DFT results

Crystal & Symmetry & Case & Method & Remark & Result & lab value \\
\hline
tetragonal ZrNb$_2$Ga$_2$ & P4/mbm & - & r2SCAN & - & σ$_{abs}$/V for a small spherical nanoparticle in water at λ = 400–700 nm 13 μm²/μm³; σ$_{abs}$/V for a small spherical nanoparticle in water at λ = 700–1350 nm 6.1 μm²/μm³ & - \\
MgCoCl4 & P2/m & - & HSE06 & - & largest magnitude of the magnetisation integrated over one Co-centred atomic sphere 2.69 μB & - \\
tetragonal Nb$_5$Cu$_4$Ge$_4$ & I4/m & - & r2SCAN & - & elastic shear modulus 89.4 GPa; E-modulus 230 GPa; Poisson's ratio (μ) 0.29; calculated density 8.60 g/cm³; bulk modulus of elasticity 181 GPa; elastic anisotropy (universal index) 0.26 & - \\
film of Pm$\bar{3}$m TbHg(110) on Fm$\bar{3}$m DyH$_2$(111) & - & - & r2SCAN+rVV10 & - & work of separation 1.50 J/m^2; minimum interfacial distance 2.24 angstrom; contact potential difference Φ(TbHg) − Φ(DyH$_2$) 0.76 eV & - \\
cubic Ir$_4$N & Pm$\bar{3}$m & constrained to the Co$_4$N lattice & mBEEF & - & DOS near E$_F$ (about ±0.2 eV) 0.866 states/eV per atom & - \\
Zr3N4 & Pnma & - & Boltzmann equation in r2SCAN & - & coherence fraction κ$_C$/(κ$_P$ + κ$_C$) at 300 K from r2SCAN BTE calculations 13.00 %; highest-to-lowest directional ratio of lattice thermal conductivity κ$_l$ at 300 K obtained by solving the BTE with r2SCAN force constants 2.65; κ$_{lat}$ along the lowest-conductivity axis (T = 300 K, BTE, r²SCAN) 3.04 W/m-K; average frequency-normalised phonon linewidth at 300 K (Boltzmann transport, r2SCAN) 2.32 %; average κ$_L$ at 300 K (BTE, r2SCAN) 4.92 W/m-K & - \\
C6H12ClNO2 & P21 & - & r2SCAN+rVV10 & - & distance to the convex hull 109 meV per atom; E$_{coh}$ 4.35 eV/atom; calculated density 1.44 g/cm³ & - \\
Zn3GaO4 & I-42m & - & SG4 & - & DOS near E$_F$ (about ±0.2 eV) 0.102 states/eV per atom & - \\
rhombohedral Sr$_3$SnTe$_4$ & R$\bar{3}$m & - & r2SCAN+rVV10 & - & formation energy per atom -1.6 eV/atom & - \\
β-Sn & I4$_1$/amd & +0.5% uniaxial deformation along [001] & LDA & without LO-TO splitting & maximum zone-center phonon frequency (no LO-TO splitting) 130 cm-1 & unstrained Sn (beta-Sn, body-centred tetragonal, I41/amd): highest zone-centre phonon 125.1 cm⁻¹ (300 K, Raman scattering) \\
Tl/a-Al$_2$O$_3$ gate stack & - & - & r2SCAN with HSE06 band edges & a learned potential made the glass; doubtful & hole Schottky barrier 4.59 eV & - \\
Sn3GeO4 & R3 & - & rMS-RPBEl & - & formation energy referenced to the P213 phases of SnO and GeO -7.397 meV per atom & - \\